When Mg2SnPbS2Se2 (Cm) is calculated with DFT-HSE06, the calculated band gap Eg is 1.55 eV.
When Cd2PtSSe2 (P-3m1) is calculated with DFT (LDA), the calculated band gap Eg is 0.00 eV.
When Ta5NiRu6 (Immm) is calculated with DFT-r2SCAN, the calculated band gap Eg is 0.00 eV.
When Ruddlesden-Popper Ba2SnO4 (I4/mmm) (+4.5% shear strain between [001] and [100]) is calculated with DFT-HSE06, the calculated band gap Eg is 4.45 eV.
We ran DFT-HSE06 on Cs3CaNp3S8 (R-3m) and found that its calculated band gap Eg is 0.74 eV.
When Nb3SBr4Cl3 (P3m1) is calculated with DFT-HSE06, the calculated band gap Eg is 1.71 eV.
When W2FeB2 (Immm) is calculated with DFT-r2SCAN, the calculated band gap Eg is 0.00 eV.
We ran DFT-r2SCAN on TlTaO4 (P2/c) and found that its calculated band gap Eg is 2.71 eV.
As measured, MgTe (F-43m) has a band gap of 3.6 eV. We ran DFT-HSE06 on B8 MgTe and found that its calculated band gap Eg is 1.50 eV.
We ran DFT-r2SCAN on Ti2InSi (P4/mmm) and found that its calculated band gap Eg is 0.00 eV.
We ran DFT-HSE06 on Th(SO4)(OH)2 (Pnma) and found that its calculated band gap Eg is 7.35 eV.
When KTl(SH)2 (I4/m) is calculated with DFT-HSE06, the calculated band gap Eg is 2.74 eV.
When Li2PuI6 (P-31m) is calculated with DFT-HSE06, the calculated band gap Eg is 1.37 eV.
In experiments on CdS (F-43m), the band gap is 2.4 eV (zincblende, 300 K, direct). When zinc-blende CdS (start: HSE06) is calculated with GW (G₀W₀@HSE06), the calculated band gap Eg is 2.66 eV.
Measurements on TiSe2 (1T, normal state (1x1x1), P-3m1) at ambient pressure find a band gap of 0.08 eV (300 K, ARPES). When TiSe2 (R-3m) (at 2 GPa) is calculated with HSE06+D3(BJ), the calculated band gap Eg is 0.00 eV.
When AuAlS2 (C2/c) is calculated with DFT-HSE06, the calculated band gap Eg is 3.61 eV.
When Fe5Si (P-3m1) (+1% biaxial strain in the (0001) plane) is calculated with r2SCAN+rVV10, the calculated band gap Eg is 0.00 eV.
As measured, KYGeS4 (P21) has a band gap of 3.15 eV. When KYGeS4 (P21) is calculated with DD-r2SCANH with spin-orbit coupling, the calculated band gap Eg is 4.31 eV.
When PdGeS (Pca21) (+0.75% biaxial strain in the (010) plane) is calculated with DFT-r2SCAN, the calculated band gap Eg is 0.23 eV.
We ran DFT-HSE06 on ZnGeTeO6 (P312) and found that its calculated band gap Eg is 3.93 eV.
When Y2S2Te (P-3m1) is calculated with DFT-HSE06, the calculated band gap Eg is 2.42 eV.
We ran r2SCAN-L on CdZn4S2Se3 (R3m) and found that its calculated band gap Eg is 1.53 eV.
We ran DFT-HSE06 on BaNaMg2In2 (P-3m1) (on the lattice of BaCaMg2In2) and found that its calculated band gap Eg is 0.00 eV.
When the (11-20) surface of ordered Ga0.8Al0.2P (R3m) (7.7 Å film) is calculated with HSEsol, the calculated band gap Eg is 1.90 eV.
When Ta2AuNiCu2In2 (P-4m2) is calculated with HSE12s+SOC, the calculated band gap Eg is 0.00 eV.
We ran DFT-HSE06 on K2CrZr2S6 (C2/m) and found that its calculated band gap Eg is 0.00 eV.
When Pb15TiO17 (Pmm2) is calculated with DFT-HSE06, the calculated band gap Eg is 1.93 eV.
When unstrained CuCNS (P63mc) is measured, the band gap is 3.6 eV. When CuCNS (P63mc) (-1% biaxial strain in the (10-10) plane) is calculated with DFT-HSE06, the calculated band gap Eg is 3.23 eV.
In the lab, NaSc(SeO3)2 (Pnma) shows an optical gap of 5.5 eV (298 K, UV-vis diffuse reflectance). When NaSc(SeO3)2 (Pnma) (on the r2SCAN structure) is calculated with r2SCAN0, the calculated band gap Eg is 6.39 eV.
We ran rSCAN on MnRhPtZn (F-43m) and found that its calculated band gap Eg is 0.00 eV.
When AgGa4AlS8 (P-42m) (on the lattice of AgGa4AlSe8) is calculated with DFT-HSE06, the calculated band gap Eg is 1.96 eV.
When Rb6Mn2CrCl12 (I4/mmm) is calculated with DFT-HSE06, the calculated band gap Eg is 0.74 eV.